Simulation summary

formula  space group  experiment  theory  result
CaZr2Zn6  P6/mmm  -  r2SCAN  energy above the hull (EAH) 58 meV atom⁻¹; E_coh per atom 2.77 eV/atom; DOS(E_F) 0.37 per eV per atom; γ_bare 7.83 mJ/(mol K²); crystallographic density D_x 6.34 g/cm³
NiSO4  P21/m  NiSO4 (Cmcm): heat capacity 97.68 J/(mol K) (298.15 K, evaluated compilation)  r²SCAN+U+rVV10  heat capacity at constant volume (50 K) 14.4 J/(mol K); heat capacity at constant volume (100 K) 39.6 J/(mol K); heat capacity at constant volume (200 K) 75.0 J/(mol K); heat capacity at constant volume (298 K) 96.6 J/(mol K); heat capacity at constant volume (600 K) 128.4 J/(mol K); heat capacity at constant volume (1000 K) 141.0 J/(mol K)
CaIn2P2  R-3m  -  PBEsol  lowest zone-centre optic mode frequency (negative when imaginary) 63.88 cm-1; mean linear thermal expansivity at room temperature 10.35 ppm/°C; linear thermal expansion coefficient perpendicular to the c axis at room temperature 9.269 ppm/°C; α_c at room temperature 12.52 ppm/°C; mean Gruneisen parameter ⟨γ⟩ (300 K) 1.154; C_p at room temperature 117.15 J/(mol K)
ScHfNi₂Sb₂  I4̄2d  -  r2SCAN  energy above the hull (EAH) 14 meV atom⁻¹; E_coh per atom 4.93 eV/atom; DOS(E_F) 0.38 per eV per atom; γ_bare 5.34 mJ/(mol K²); crystallographic density D_x 8.66 g/cm³; ΔH_f (incl. SOC) -0.800 eV/atom
palladium sulfide (PdS)  P4₂/mmc  PdS (P42/m): heat capacity 43.64 J/(mol K) (298.15 K, adiabatic), standard entropy 46 J/(mol K) (298 K)  PET-OMAD-S (machine-learned potential)  mean linear thermal expansivity at room temperature 9.200 ppm/°C; mean Gruneisen parameter ⟨γ⟩ (300 K) 1.271; C_p at room temperature 44.40 J/(mol K); S_298.15 57.00 J/(mol K)
Ti4TaNb  P-1  -  r2SCAN  energy above the hull (EAH) 80 meV atom⁻¹; E_coh per atom 5.44 eV/atom; DOS(E_F) 1.29 per eV per atom; γ_bare 18.30 mJ/(mol K²); crystallographic density D_x 7.37 g/cm³; ΔH_f (incl. SOC) 0.076 eV/atom
MgSnNi₂  Fm3̄m  -  PBEsol+DMFT  coefficient of the T-linear term in the electronic heat capacity 5.192 mJ/(mol K²)
Ag6AlF8  P-3m1  -  r2SCAN  energy above the hull (EAH) 119 meV atom⁻¹; E_coh per atom 3.58 eV/atom; DOS(E_F) 0.09 per eV per atom; γ_bare 3.3 mJ/(mol K²); crystallographic density D_x 6.10 g/cm³
VNi₅Pt₆  Cmmm  -  r2SCAN  energy above the hull (EAH) 0.0 meV atom⁻¹; E_coh per atom 5.43 eV/atom; DOS(E_F) 0.84 per eV per atom; γ_bare 23.6 mJ/(mol K²); crystallographic density D_x 15.85 g/cm³; ΔH_f (incl. SOC) -0.256 eV/atom
Ta2Nb5V  I4/mmm  -  r2SCAN  energy above the hull (EAH) 49 meV atom⁻¹; E_coh per atom 6.57 eV/atom; DOS(E_F) 1.26 per eV per atom; γ_bare 23.68 mJ/(mol K²); crystallographic density D_x 10.33 g/cm³; ΔH_f (incl. SOC) 0.019 eV/atom
β-divanadium nitride (V2N)  P3̄1m  standard entropy 53.4 J/(mol K) (298 K)  r2SCAN  vibrational entropy S_vib at T = 50 K 0.9 J/(mol K); vibrational entropy S_vib at T = 100 K 8.1 J/(mol K); vibrational entropy S_vib at T = 200 K 29.7 J/(mol K); vibrational entropy S_vib at T = 298 K 49.5 J/(mol K); vibrational entropy S_vib at T = 600 K 93.6 J/(mol K); vibrational entropy S_vib at T = 1000 K 129.9 J/(mol K)
Ag₂Sc₃AsTe₄  R3̄m  -  r²SCAN+rVV10, quasi-harmonic to first order, at constant pressure, with the electrons' part, if any  C_P (r²SCAN, T = 300 K) 249 J/(mol K)
HoRh₃Si₂  P6/mmm  -  r2SCAN  energy above the hull (EAH) 54 meV atom⁻¹; DOS(E_F) 0.24 per eV per atom; γ_bare 3.42 mJ/(mol K²); crystallographic density D_x 9.31 g/cm³
CeNiPdP2  P4/nmm  -  r2SCAN  energy above the hull (EAH) 0.0 meV atom⁻¹; E_coh per atom 4.99 eV/atom; DOS(E_F) 0.60 per eV per atom; γ_bare 7.05 mJ/(mol K²); crystallographic density D_x 7.58 g/cm³
Pd₆Ag₅Sb  Immm  -  r2SCAN  energy above the hull (EAH) 0.0 meV atom⁻¹; E_coh per atom 3.65 eV/atom; DOS(E_F) 0.26 per eV per atom; γ_bare 7.4 mJ/(mol K²); crystallographic density D_x 10.98 g/cm³; ΔH_f (incl. SOC) -0.193 eV/atom
Zr₃CN₂  P3̄m1  -  r2SCAN  energy above the hull (EAH) 14 meV atom⁻¹; E_coh per atom 7.37 eV/atom; DOS(E_F) 0.30 per eV per atom; γ_bare 4.26 mJ/(mol K²); crystallographic density D_x 7.00 g/cm³